HSE predicts that MgNi2O4 [No. 8] has a theoretical VBM–CBM gap of 0.00 eV.

r²SCAN predicts that CoNiAl2 [No. 123] has a μ_0M_s of 0.25 T and a spin polarization ratio at the Fermi level of 33 %.

HSE06 + SOC gives holes in Ag2Cr2O7 [No. 2] a maximum power factor divided by relaxation time at 300 K of 13 ×10¹⁰ W/(m K² s), a maximum power factor divided by relaxation time at 600 K of 16 ×10¹⁰ W/(m K² s) and a maximum power factor divided by relaxation time at 900 K of 17 ×10¹⁰ W/(m K² s).

r²SCAN predicts that VSi2 [No. 139] has a plasma energy of 4.98 eV, a Fermi-surface rms average of v_F of 5.64 ×10⁵ m/s, a ρλ of 11.4 ×10⁻¹⁶ Ω m², a minimum plasma energy ħω_p of 4.43 eV, an ω_p,max of 5.23 eV and a product of resistivity and electron mean free path along the most favourable axis of 10.7 ×10⁻¹⁶ Ω m². Experimentally, VSi2 (P6422) has a plasma energy of 2.75 eV (from optical constants).

HISS gives Au3NbS3Te [No. 160] a reciprocal of the direction-averaged inverse hole effective mass of 0.449 m_e, a Voigt–Reuss–Hill shear modulus of 19.42 GPa, a modulus of elasticity (Hill average) of 48.92 GPa, an elastic stiffness constant C11 of 63.14 GPa, an elastic stiffness constant C12 of 20.69 GPa and an elastic stiffness constant C13 of 23.72 GPa.

r²SCAN gives Ni2CuSi [No. 225] a heat of formation of -0.33 eV atom⁻¹.

r²SCAN gives SrPdSn2 [R-3m] a magnitude of the Pd quadrupole coupling constant of 49.1 MHz, a highest nuclear quadrupole resonance frequency of palladium of 14.7 MHz, an electric field gradient V_zz at Sn of -0.57 ×10²¹ V/m² and a η_Q(Sn) of 0.00.

r²SCAN predicts that D019 LaAl3 has an elastic shear modulus of 42 GPa and a Young modulus of 103 GPa.

r²SCAN gives Pt2ZrAl [No. 62] a Fermi-level DOS projected onto Pt 5d orbitals (per eV per Pt atom) of 0.14, a Fermi-level DOS projected onto Zr 4d orbitals (per eV per Zr atom) of 0.58 and a Fermi-level DOS projected onto Al 3p orbitals (per eV per Al atom) of 0.21.

r²SCAN gives CaInGaSn [No. 47] a DOS(E_F) (with SOC) of 0.40 per eV per atom.

r²SCAN gives Sr4CoFeN4 [Cm] a mean atomic volume of 18.1 Å^3/atom.

r2SCAN+rVV10 with HSE06 band edges predicts that Im-3m Li(110) on P63mc AlN(10-10) (remark: this method failed a lab check: a barrier's change between two metals on one substrate) has an n-type SBH of 2.57 eV and a p-type SBH of 3.08 eV.